{"formula": "Ti5VC5", "sg": "C2/m", "xc": "r2SCAN", "minimum Ti–C interatomic distance [Å]": 2.05, "minimum V–C interatomic distance [Å]": 2.13}
{"formula": "Ba₅CaMg₆", "sg": "Immm", "xc": "r2SCAN", "width of the hyperbolic region [eV]": 0.00, "avg. Im ε_inter for λ from 800 to 2500 nm": 23}
{"formula": "marokite (CaMn₂O₄)", "case": "(100) surface, Ca termination above O and Mn₂O₃", "xc": "r²SCAN+U", "outward relaxation of surface Ca atoms relative to the slab center [Å]": -0.17}
{"formula": "La3BiO6", "sg": "R-3", "case": "neutral Bi vacancy, site 3b at 0 0 0.5, Bi-rich", "xc": "r2SCAN", "formation energy of the unrelaxed defect [eV]": 8.27, "variation of the total magnetic moment [μ_B]": 1}
{"formula": "Y₅Co₂Sb", "sg": "Fmmm", "xc": "r2SCAN", "volume per atom [Å³ per atom]": 24.8}
{"formula": "LaScO₃", "sg": "R3̄", "xc": "PBEsol", "calculated lowest direct bandgap [eV]": 4.149, "experiment": "LaScO3 (Pnma): band gap 6.0 eV (onset of optical conductivity)"}
{"formula": "C in place of As at the interface of In0.25Ga0.75As on GaAs(001)", "case": "1.56×10¹⁴ per cm²", "xc": "HSE06", "E_rel (As site, GaAs interior, main interface site = 0) [eV]": 0.09, "site energy when replacing arsenic in the second atomic layer of GaAs, with the main interface site taken as zero [eV]": 0.06, "energy change on moving the impurity from the main interface site to the As site in the first atomic layer of In₀.₂₅Ga₀.₇₅As [eV]": 0.00, "E_rel (As site, In₀.₂₅Ga₀.₇₅As interior, main interface site = 0) [eV]": -0.02}
{"formula": "Ag2ScBO4", "sg": "I-4", "xc": "DD-r²SCANH+SOC", "calculated band gap Eg [eV]": 3.11}
{"formula": "SiP2S6", "sg": "R3", "xc": "r²SCAN+rVV10 shifted to the HSE06 gap", "long-wavelength index of refraction": 2.61, "optical permittivity ε_opt": 6.80, "refractive index n (λ = 589 nm)": 2.78, "long-wavelength birefringence": 0.445, "birefringence at a wavelength of 589 nm": 0.552, "Abbe coefficient": 11}
{"formula": "In₁₀IrS₁₀", "sg": "Pbam", "xc": "r²SCAN+rVV10", "PDOS(EF) of indium 5s orbitals per eV per atom of In": 0.027, "PDOS(EF) of indium 5p orbitals per eV per atom of In": 0.025, "PDOS(EF) of iridium 5d orbitals per eV per atom of Ir": 0.012, "PDOS(EF) of sulfur 3p orbitals per eV per atom of S": 0.038}
{"formula": "Ba₂GaGeAs", "sg": "Pmmn", "xc": "r²SCAN+rVV10", "formation enthalpy [eV/atom]": -0.91}
{"formula": "TaMnAl₂", "sg": "P4mm", "xc": "r2SCAN", "ε2 at 3 eV excluding the intraband (Drude) term": 29, "ε2 at 5 eV excluding the intraband (Drude) term": 13}
{"formula": "K₅CrO₄F₂", "sg": "Amm2", "xc": "r²SCAN+U", "average spin moment ms per Cr site including the moments it induces [μ_B]": 1}
{"formula": "SrPtCuAs₂", "sg": "P4/nmm", "case": "neutral missing Cu atom, 30-atom cell, from the pure elements", "xc": "PBEsol", "formation enthalpy [eV]": 0.42}
{"formula": "La₃CuSiS₇", "sg": "P6₃", "case": "electrons in the conduction band", "xc": "HSE06+SOC", "Seebeck coefficient α for a doping density of 1e+18/cm³ at 900 K [μV K⁻¹]": -638, "Seebeck coefficient α for a doping density of 1e+19/cm³ at 900 K [μV K⁻¹]": -440, "Seebeck coefficient α for a doping density of 1e+20/cm³ at 900 K [μV K⁻¹]": -242, "Seebeck coefficient α for a doping density of 1e+21/cm³ at 900 K [μV K⁻¹]": -51}
{"formula": "RbO₂", "sg": "Immm", "xc": "r2SCAN", "effective mass of holes in the c direction [m_0]": 2.5, "hole effective mass along the b axis [m_0]": 3.8, "hole mass along the a-axis [m_0]": 9.9}